At the r2SCAN+rVV10 level, Sc2SeTe2 (space group R-3m) ([1-100], [11-20] shear strain component = +1.5%) shows a frequency of the lowest Γ-point optical mode (negative values denote imaginary frequencies) of 53.64 1/cm. At the r2SCAN level, SnGa3Y4 (space group Pmm2) shows an elastic stiffness constant C44 of 42.1 GPa, an elastic stiffness constant C55 of 41.9 GPa and an elastic stiffness constant C66 of 75.8 GPa. At the r2SCAN level, GaInMg3O6 (space group R3m) (remark: signs depend on the cell's orientation) shows an e15 of -0.05 C m⁻², an e22 of 0.11 C m⁻², an e31 of -0.08 C m⁻² and an e33 of 0.54 C m⁻². According to r2SCAN+rVV10 with HSE06 band edges, β′-NbRu(101) on an orthorhombic MgB4(101) substrate (remark: this method failed a lab check: a barrier's change between two metals on one substrate) has an n-type barrier height of 0.43 eV and a p-type barrier height of 0.24 eV. According to r2SCAN, Ni2P (space group Fm-3m) has an atomic volume of 11.7 Å³ per atom. Experiment gives Ni2P (P-62m) a volume of 11.17 Å³/atom (diffraction). According to GAM, a free-standing 2D crystal of InSiTe3 (space group P-31m) (3-layer) has a CBM depth below vacuum of 4.33 eV. According to LAK, Hf2Fe2Ir2AlGa (space group P-4m2) has an E_onset (α = 10 μm⁻¹) of 1.371 eV, a power reflection coefficient at 589 nm of 52.12 %, a refractive index at 589 nm of 4.857, a k (589 nm) of 2.505, a refractive index at 193 nm of 2.034 and a k (193 nm) of 2.528. According to PBEsol+DMFT, GaPdRh(110) surface (space group I4mm) (12.3-Å-thick slab) has a max. long-lived d moment (PM state) of 0.163 μ_B, a largest unscreened (instantaneous) d-shell local moment of 1.200 μ_B and a quasiparticle mass enhancement 1/Z of 1.180. According to r2SCAN, ordered Mg0.5Cd0.5S (space group I-42d) has a D_calc of 3.48 g/cm³, an energy above the convex hull of competing phases of 16 meV atom⁻¹ and a crystal binding energy relative to isolated atoms of 3.40 eV per atom. At the r2SCAN level, ScGdO3 (space group R-3) shows a phonon cutoff frequency of 636 1/cm, a zone-center wavenumber ν_LO of the highest longitudinal mode of 634 1/cm, a mean phonon frequency of 321 1/cm, a first-moment Debye temperature of 615 K, a width of the widest forbidden frequency range between phonon bands of 0 1/cm and a zero-point vibrational energy (ZPVE) of 59.6 meV atom⁻¹. At the r2SCAN level, PdCa3N (space group Pm-3m) shows a heat of formation of -0.75 eV per atom. At the r2SCAN level, GaIn4Ba2Ge3 (space group P-4m2) shows a perceptual lightness L* of 81, a CIELAB red-green coordinate a* of -1, a b* (CIELAB color) of 0.00 and a metric chroma C*_ab of 1.